First-principles data

CsAsF$_4$ [P2$_1$] by r2SCAN => low-frequency dielectric constant 5.7
Ca$_2$CdAs$_2$ [Cmc2$_1$] by r²SCAN and r²SCAN+rVV10 => low-frequency dielectric constant 16.9
CuPS$_3$ [P4$_2$/mnm] by r²SCAN+D4 => low-frequency dielectric constant 8.5
orthorhombic AgCNS [Pnnm] by r2SCAN => low-frequency dielectric constant 7.4
zinc-blende ZnSe by PBEsol => low-frequency dielectric constant 10.3 [measured: static permittivity = 9.1 (cubic, 300 K)]
SrNi(SO$_4$)$_2$ [R-3] by r²SCAN+U and HSE06 => low-frequency dielectric constant 8.0
BaCu$_2$GeS$_4$ [P3$_1$21], (0001)-plane biaxial strain: +1.6%, cell clamped out of plane by PBEsol (remark: doubtful) => low-frequency dielectric constant 12.2
K$_2$TlInCl$_8$ [I-4] by r2SCAN => low-frequency dielectric constant 7.4
AgReO$_4$ [I4$_1$/a] by r2SCAN => low-frequency dielectric constant 8.2
BaPbGeO$_4$ [P2$_1$2$_1$2$_1$] by r2SCAN => low-frequency dielectric constant 13.9
Mg$_2$Si$_2$As$_3$P [C2] by r2SCAN => low-frequency dielectric constant 10.7
Ba2HoSbO6 [Fm-3m] by r2SCAN => low-frequency dielectric constant 21.1
ScAlPAs [R3m], +0.5% biaxial strain in the (11-20) plane by r2SCAN => low-frequency dielectric constant 11.4
AgAlSi$_2$O$_6$ [C2/c] by r2SCAN => low-frequency dielectric constant 6.3
Yb$_2$Ge$_2$O$_7$ [Fd-3m] by r²SCAN and HSE06 => low-frequency dielectric constant 15.0
SmPO$_4$ [P2$_1$/c] by RPBE => low-frequency dielectric constant 13.8 [measured: static permittivity = 11.1 (ceramic, microwave frequency)]
K$_2$RbIrH$_6$ [Fm-3m] by r²SCAN+D3(BJ)-ATM => low-frequency dielectric constant 7.4
RbCs2NbO4 [I-42m] by PBEsol => low-frequency dielectric constant 6.8
LiHg$_2$AlSe$_4$ [I-4], (110)-plane biaxial strain: +3%, cell clamped out of plane by PBEsol (remark: doubtful) => low-frequency dielectric constant 15.6
Ca$_4$AsPF$_2$ [Pmm2] by r²SCAN+D4 (remark: doubtful) => low-frequency dielectric constant 13.0
SrMg$_2$(AsO$_4$)$_2$ [P-1] by r2SCAN => low-frequency dielectric constant 8.1
GeGa$_2$O$_4$ [Ama2], (010) in-plane biaxial strain of -1% by PBEsol => low-frequency dielectric constant 11.1
Ca$_2$SnVO$_6$ [P2$_1$/c] by r²SCAN+U and HSE06 => low-frequency dielectric constant 24.4
AuP$_2$O$_6$ [C2/c] by r²SCAN and HSE06 => low-frequency dielectric constant 5.1
Zr2Pd2GaBi [I-42d] by r2SCAN => low-frequency dielectric constant 24.4
alpha-quartz GeO$_2$, (0001) in-plane biaxial strain of +1.5% by r²SCAN+D3(BJ) => low-frequency dielectric constant 5.9 [measured: unstrained GeO2 (P42/mnm): static permittivity = 14.5 (single crystal, in the basal plane, infrared reflectance)]
M-fergusonite DyTaO$_4$ by r2SCAN => low-frequency dielectric constant 18.6 [measured: DyTaO4 (M'-type fergusonite, P2/a, P2/c): static permittivity = 19.9 (ceramic, 300 K, infrared reflectivity fit)]
tetragonal SrHfO$_3$ [I4/mcm], (110)-plane biaxial strain: +1.5%, cell clamped out of plane by PBEsol => low-frequency dielectric constant 47.7 [measured: unstrained SrHfO3 (Pnma): static permittivity = 31 (ceramic, at 1 MHz)]
Ba$_2$Sr(BO$_3$)$_2$ [C2/m] by r2SCAN => low-frequency dielectric constant 12.6
SrAl$_2$Te$_4$ [I422], (001) in-plane biaxial strain of -1.5% by PBEsol => low-frequency dielectric constant 12.4
LiRhSe$_2$ [R3m] by PBEsol (remark: doubtful) => low-frequency dielectric constant 15.3
La$_2$NiGaO$_6$ [P2$_1$/c] by r²SCAN+U and HSE06 => low-frequency dielectric constant 25.2